Calculated properties

Experimentally, Rb (Im-3m) has a linear thermal expansion coefficient of 90 10⁻⁶/K (293 K), a Grüneisen parameter of 1.48 (298 K, from expansion, compressibility and heat capacity), a heat capacity of 31.062 J/(mol K) (298.15 K) and a standard entropy of 76.8 J/(mol K) (bcc, 298 K). Rb in Im-3m was studied in GGA-PBEsol (remark: doubtful), where its isotropically averaged linear thermal expansion coefficient (TEC) at 300 K equals 68.41 ×10⁻⁶ K⁻¹, its Grüneisen parameter at 300 K equals 1.242, its C$_{p}$ at 300 K equals 27.47 J/(mol K) and its entropy at 298.15 K equals 74.51 J/(mol K).

As measured, LiI (Fm-3m) has a linear thermal expansion coefficient of 59.4 10⁻⁶/K (293 K), a Grüneisen parameter of 2.19 (NaCl structure, from thermal data), a heat capacity of 51.04 J/(mol K) (298 K) and a standard entropy of 85.7 J/(mol K) (298 K). cubic LiI in Fm-3m, #225 was studied in LDA, where its isotropically averaged linear thermal expansion coefficient (TEC) at 300 K equals 41.35 ×10⁻⁶ K⁻¹, its Grüneisen parameter at 300 K equals 1.992, its C$_{p}$ at 300 K equals 51.14 J/(mol K) and its entropy at 298.15 K equals 80.42 J/(mol K).

CaMgS2 in P4/mmm was studied in GGA-PBE, where its isotropically averaged linear thermal expansion coefficient (TEC) at 300 K equals 22.18 ×10⁻⁶ K⁻¹, its Grüneisen parameter at 300 K equals 2.290, its C$_{p}$ at 300 K equals 96.44 J/(mol K) and its entropy at 298.15 K equals 119.40 J/(mol K).

Measurements on KI (Fm-3m) find a linear thermal expansion coefficient of 40.2 10⁻⁶/K (293 K), a Grüneisen parameter of 1.63 (298.15 K, thermodynamic), a heat capacity of 13.16 cal/(mol K) (298 K) and a standard entropy of 106.3 J/(mol K) (298.15 K, evaluated compilation). Within GGA-PBEsol, NaCl-type KI is found to have an isotropically averaged linear thermal expansion coefficient (TEC) at 300 K of 41.49 ×10⁻⁶ K⁻¹, a Grüneisen parameter at 300 K of 1.604, a C$_{p}$ at 300 K of 52.22 J/(mol K) and an entropy at 298.15 K of 106.84 J/(mol K).

Measurements on MgSe (phase not stated) find a standard entropy of 62.8 J/(mol K) (298 K). Measurements on MgSe (rock salt, Fm-3m) find a heat capacity of 47.98 J/(mol K) (298 K). Within GGA-PBEsol, orthorhombic MgSe in Cmc2$_{1}$, #36 is found to have an isotropically averaged linear thermal expansion coefficient (TEC) at 300 K of 3.784 ×10⁻⁶ K⁻¹, a Grüneisen parameter at 300 K of 0.373, a C$_{p}$ at 300 K of 46.06 J/(mol K) and an entropy at 298.15 K of 66.94 J/(mol K).

Within GGA-PBEsol, RuIr in P4/mmm is found to have an isotropically averaged linear thermal expansion coefficient (TEC) at 300 K of 6.476 ×10⁻⁶ K⁻¹, a Grüneisen parameter at 300 K of 2.461, a C$_{p}$ at 300 K of 49.18 J/(mol K) and an entropy at 298.15 K of 64.36 J/(mol K).

Measurements on TiC (Fm-3m) find a linear thermal expansion coefficient of 7.4 10⁻⁶/K (fcc), a heat capacity of 8.08 cal/(mol K) (298.15 K, low-temperature calorimetry) and a standard entropy of 24.2 J/(mol K) (298 K). Within GGA-PBEsol, rock salt TiC in Fm-3m, #225 is found to have an isotropically averaged linear thermal expansion coefficient (TEC) at 300 K of 5.490 ×10⁻⁶ K⁻¹, a Grüneisen parameter at 300 K of 1.542, a C$_{p}$ at 300 K of 34.22 J/(mol K) and an entropy at 298.15 K of 24.18 J/(mol K).

When HfB2 (P6/mmm) is measured, the linear thermal expansion coefficient is 6.3 10⁻⁶/K (300 to 1300 K), the heat capacity is 49.45 J/(mol K) (AlB2 type) and the standard entropy is 10.2 cal/(mol K) (298 K). AlB2-type HfB$_{2}$ in P6/mmm, #191 was studied in PET-OMAD-S (machine-learned potential), where its isotropically averaged linear thermal expansion coefficient (TEC) at 300 K equals 4.854 ×10⁻⁶ K⁻¹, its Grüneisen parameter at 300 K equals 1.145, its C$_{p}$ at 300 K equals 50.61 J/(mol K) and its entropy at 298.15 K equals 45.69 J/(mol K).